Simulation summary

## PuRuB4 [Pbam]
DFT (r2SCAN) results
rigidity modulus: 191 GPa
elastic modulus (E): 448 GPa
Poisson's ratio ν: 0.17
calculated density: 10.5 g/cm3
bulk modulus: 228 GPa
elastic anisotropy index Aᵁ: 0.09

## Ca<sub>6</sub>AgAu [I4/mmm, no. 139]
DFT (r2SCAN) results
rigidity modulus: 12.4 GPa
elastic modulus (E): 32.1 GPa
Poisson's ratio ν: 0.29
calculated density: 3.42 g/cm3
bulk modulus: 25.9 GPa
elastic anisotropy index Aᵁ: 0.64

## Cu<sub>2</sub>MnSiSe<sub>4</sub> [Pmn2<sub>1</sub>, no. 31]
DFT (r2SCAN) results
rigidity modulus: 24.9 GPa
elastic modulus (E): 66.4 GPa
Poisson's ratio ν: 0.33
calculated density: 5.03 g/cm3
bulk modulus: 66.7 GPa
elastic anisotropy index Aᵁ: 0.20

## Ba<sub>2</sub>Au<sub>3</sub>Ga<sub>4</sub>Sn [P-4m2, no. 115]
DFT (r2SCAN) results
rigidity modulus: 24.8 GPa
elastic modulus (E): 66.0 GPa
Poisson's ratio ν: 0.33
calculated density: 8.94 g/cm3
bulk modulus: 65.0 GPa
elastic anisotropy index Aᵁ: 0.21

## NiRh<sub>2</sub>O<sub>4</sub> [Imma, no. 74]
r²SCAN+U results
rigidity modulus: 51 GPa
elastic modulus (E): 141 GPa

## Li<sub>2</sub>CoZnH<sub>6</sub> [Fm-3m, no. 225]
DFT (PBEsol) results
rigidity modulus: 37 GPa
elastic modulus (E): 96 GPa

## Sr<sub>2</sub>NiAuP<sub>2</sub> [P-6m2, no. 187]
DFT (r2SCAN) results
rigidity modulus: 40.8 GPa
elastic modulus (E): 104 GPa
Poisson's ratio ν: 0.28
calculated density: 6.30 g/cm3
bulk modulus: 74.7 GPa
elastic anisotropy index Aᵁ: 0.20

## La<sub>2</sub>AsSe [R-3m, no. 166]
r²SCAN+rVV10 results
rigidity modulus: 41.6 GPa
elastic modulus (E): 105 GPa
Poisson's ratio ν: 0.26
calculated density: 6.23 g/cm3
bulk modulus: 73.4 GPa
elastic anisotropy index Aᵁ: 1.5

## Na<sub>3</sub>Co<sub>2</sub>SbO<sub>6</sub> [C2/m, no. 12]
r²SCAN+U results
rigidity modulus: 66.3 GPa
elastic modulus (E): 166 GPa
Poisson's ratio ν: 0.25
calculated density: 5.05 g/cm3
bulk modulus: 111 GPa
elastic anisotropy index Aᵁ: 0.18

## Ti3FePd12 [P4/mmm]
DFT (r2SCAN) results
rigidity modulus: 91.5 GPa
elastic modulus (E): 237 GPa
Poisson's ratio ν: 0.30
calculated density: 10.4 g/cm3
bulk modulus: 194 GPa
elastic anisotropy index Aᵁ: 0.43

## PdZrF<sub>6</sub> [P-31c, no. 163]
DFT (r2SCAN) results
rigidity modulus: 20.8 GPa
elastic modulus (E): 51.4 GPa
Poisson's ratio ν: 0.24
calculated density: 4.45 g/cm3
bulk modulus: 30.4 GPa
elastic anisotropy index Aᵁ: 1.9

## TiTa2Nb2N6 [C2/m]
DFT (PBEsol) results
rigidity modulus: 170 GPa
elastic modulus (E): 427 GPa

## Y3InO [P4/nmm]
DFT (r2SCAN) results
rigidity modulus: 30.7 GPa
elastic modulus (E): 80.9 GPa
Poisson's ratio ν: 0.32
calculated density: 5.64 g/cm3
bulk modulus: 74.7 GPa
elastic anisotropy index Aᵁ: 8.3

## Sr<sub>2</sub>Zn<sub>6</sub>Si<sub>3</sub> [P-62m, no. 189]
DFT (r2SCAN) results
rigidity modulus: 49 GPa
elastic modulus (E): 119 GPa

## Th3P4-type La<sub>3</sub>Te<sub>4</sub>
r²SCAN+rVV10 results
rigidity modulus: 25.2 GPa
elastic modulus (E): 65.8 GPa
Poisson's ratio ν: 0.31
calculated density: 6.84 g/cm3
bulk modulus: 57.2 GPa
elastic anisotropy index Aᵁ: 0.12
measured: bulk modulus 50 GPa (experimental value quoted in Table 1)

## CuGa2Al6 [Immm]
DFT (r2SCAN) results
rigidity modulus: 26.0 GPa
elastic modulus (E): 70.5 GPa
Poisson's ratio ν: 0.36
calculated density: 3.82 g/cm3
bulk modulus: 81.5 GPa
elastic anisotropy index Aᵁ: 0.13

## Ho5Pd2In4 [Pbam]
DFT (r2SCAN) results
rigidity modulus: 38.9 GPa
elastic modulus (E): 99.5 GPa
Poisson's ratio ν: 0.28
calculated density: 9.50 g/cm3
bulk modulus: 74.8 GPa
elastic anisotropy index Aᵁ: 0.39

## IrS4 [P21/c]
r²SCAN+rVV10 results
rigidity modulus: 23.7 GPa
elastic modulus (E): 61.3 GPa
Poisson's ratio ν: 0.29
calculated density: 5.72 g/cm3
bulk modulus: 37.5 GPa
elastic anisotropy index Aᵁ: 7.5

## V3O3(PO4) [R3m]
r²SCAN+U results
rigidity modulus: 44.5 GPa
elastic modulus (E): 122 GPa
Poisson's ratio ν: 0.37
calculated density: 3.82 g/cm3
bulk modulus: 152 GPa
elastic anisotropy index Aᵁ: 1.8

## SrZnSnSe4 [Fdd2]
r²SCAN+rVV10 results
rigidity modulus: 20 GPa
elastic modulus (E): 50 GPa

## B2 IrAl [Pm-3m, no. 221]
DFT (r2SCAN) results
rigidity modulus: 131 GPa
elastic modulus (E): 335 GPa
Poisson's ratio ν: 0.28
calculated density: 13.6 g/cm3
bulk modulus: 252 GPa
elastic anisotropy index Aᵁ: 0.06
measured: density 13.709 g/cm³ (X-ray)

## Cu6NbVTe8 [P-42m]
r²SCAN+rVV10 results
rigidity modulus: 23.7 GPa
elastic modulus (E): 58.8 GPa
Poisson's ratio ν: 0.24
calculated density: 6.33 g/cm3
bulk modulus: 37.7 GPa
elastic anisotropy index Aᵁ: 0.00

## Pd<sub>2</sub>AgAl<sub>3</sub> [P4/mmm, no. 123]
DFT (r2SCAN) results
rigidity modulus: 49.4 GPa
elastic modulus (E): 133 GPa
Poisson's ratio ν: 0.35
calculated density: 7.51 g/cm3
bulk modulus: 145 GPa
elastic anisotropy index Aᵁ: 2.4

## LaNi<sub>2</sub>Cu<sub>3</sub> [P6/mmm, no. 191]
DFT (r2SCAN) results
rigidity modulus: 53.4 GPa
elastic modulus (E): 140 GPa
Poisson's ratio ν: 0.31
calculated density: 8.43 g/cm3
bulk modulus: 126 GPa
elastic anisotropy index Aᵁ: 0.10

## LaHo<sub>2</sub>Si<sub>4</sub> [Immm, no. 71]
DFT (r2SCAN) results
rigidity modulus: 65 GPa
elastic modulus (E): 158 GPa

## La<sub>12</sub>Ni<sub>6</sub>Si [Im-3, no. 204]
DFT (r2SCAN) results
rigidity modulus: 8.4 GPa
elastic modulus (E): 23.5 GPa
Poisson's ratio ν: 0.40
calculated density: 6.54 g/cm3
bulk modulus: 39.3 GPa
elastic anisotropy index Aᵁ: 0.38

## ScCu5Zn2 [P4/mmm]
DFT (r2SCAN) results
rigidity modulus: 42.9 GPa
elastic modulus (E): 115 GPa
Poisson's ratio ν: 0.34
calculated density: 7.72 g/cm3
bulk modulus: 122 GPa
elastic anisotropy index Aᵁ: 3.3

## AgBF4 [Pnma]
DFT (r2SCAN) results
rigidity modulus: 11.5 GPa
elastic modulus (E): 31.5 GPa
Poisson's ratio ν: 0.38
calculated density: 4.58 g/cm3
bulk modulus: 42.3 GPa
elastic anisotropy index Aᵁ: 0.55

## Zr<sub>2</sub>SnO<sub>2</sub> [I4/mmm, no. 139]
r²SCAN+rVV10 results
rigidity modulus: 46 GPa
elastic modulus (E): 125 GPa

## As<sub>2</sub>S<sub>3</sub> [Pmn2<sub>1</sub>, no. 31]
r²SCAN+rVV10 results
rigidity modulus: 8 GPa
elastic modulus (E): 20 GPa
measured: As2S3 (amorphous): Young's modulus 15.861 GPa; As2S3 (amorphous, glass): shear modulus 6.48 GPa

## SnSeS [P-3m1]
r²SCAN+rVV10 results
rigidity modulus: 21 GPa
elastic modulus (E): 53 GPa

## Y<sub>2</sub>Pd<sub>5</sub>Ga [I4mm, no. 107]
DFT (r2SCAN) results
rigidity modulus: 34.6 GPa
elastic modulus (E): 93.4 GPa
Poisson's ratio ν: 0.35
calculated density: 9.05 g/cm3
bulk modulus: 102 GPa
elastic anisotropy index Aᵁ: 0.58